Computed values

- HfPt₄S₂Se₈ in P3̄m1, No. 164: PBE0 calculated width of the largest electronic gap close to E_F 1.115 eV, calculated E_LUMO − E_HOMO 1.115 eV
- YSc₃In₂N₆ in P3m1, No. 156, Sc_In⁰ (site 1 of 2), 48-atom cell: LDA calculated width of the largest electronic gap close to E_F 0.447 eV, calculated E_LUMO − E_HOMO 0.447 eV
- Ga9Al6P3As10Te2 in P1, far pair: HSE06 calculated width of the largest electronic gap close to E_F 1.699 eV
- Cd₅ZnS₂Te₄ in P3m1, No. 156, V_Te⁰ (site 3 of 4), 48-atom cell: mBEEF calculated width of the largest electronic gap close to E_F 0.829 eV, calculated E_LUMO − E_HOMO 0.829 eV
- As2Se3 in C2/m, Mn substituting for As (6-fold site), 1 in 12: HSE06 calculated width of the largest electronic gap close to E_F 0.464 eV, calculated E_LUMO − E_HOMO 0.402 eV, total spin magnetic moment of the cell 4 μB, largest atomic spin magnetic moment 4.087 μB; vs measured: undoped As2Se3 (amorphous): optical gap 1.73 eV (300 K, bulk glass)
- PbHfO3 in P21/m: HSE06 calculated width of the largest electronic gap close to E_F 3.327 eV, calculated E_LUMO − E_HOMO 3.327 eV; vs measured: PbHfO3 (perovskite, Pbam): band gap 3.4 eV (optical measurement)
- MgCdTe₂ in Pmm2, No. 25: HSE06 calculated width of the largest electronic gap close to E_F 2.271 eV, calculated E_LUMO − E_HOMO 2.271 eV
- HHgOF in P2₁2₁2₁, No. 19, Cd_Hg, 1 in 8: SCAN+rVV10 calculated width of the largest electronic gap close to E_F 1.449 eV, calculated E_LUMO − E_HOMO 1.449 eV
- FrLiPo in P4/nmm, No. 129: HSE06 calculated width of the largest electronic gap close to E_F 1.813 eV, calculated E_LUMO − E_HOMO 1.813 eV
- SnAl₄O₇ in Pmn2₁, No. 31, Au_Sn, 1 in 4: HSE06 calculated width of the largest electronic gap close to E_F 3.035 eV, calculated E_LUMO − E_HOMO 1.328 eV, total spin magnetic moment of the cell 1 μB, largest atomic spin magnetic moment 0.478 μB
- RbGd₂CuS₄ in Cmcm, No. 63: HSE03 calculated width of the largest electronic gap close to E_F 1.602 eV, calculated E_LUMO − E_HOMO 1.602 eV, largest atomic spin magnetic moment 7.012 μB
- zinc blende MgSe, Ti_Mg, 1 in 27: r2SCAN calculated width of the largest electronic gap close to E_F 2.404 eV, calculated E_LUMO − E_HOMO 0.888 eV; vs measured: undoped MgSe (zinc blende, F-43m): band gap 4.05 eV (300 K)
- Cs₇KCd₄Pb₄ in P1, No. 1, far pair: HSE06 calculated width of the largest electronic gap close to E_F 0.499 eV, calculated E_LUMO − E_HOMO 0.499 eV, pair interaction energy (negative = attractive) -0.012 eV
- CdGaNO in Pca2₁, No. 29, In_Ga, 1 in 8: LDA calculated width of the largest electronic gap close to E_F 0.382 eV, calculated E_LUMO − E_HOMO 0.382 eV
- CoC4N2H4Cl2, sheet: HSE06 calculated width of the largest electronic gap close to E_F 3.016 eV, calculated E_LUMO − E_HOMO 3.016 eV, largest atomic spin magnetic moment 2.692 μB
- In8Te3Se4S in Pm, Bi substituting for Te (site 1 of 3), 1 in 6: HSE06+D3(BJ) (remark: doubtful) calculated width of the largest electronic gap close to E_F 0.618 eV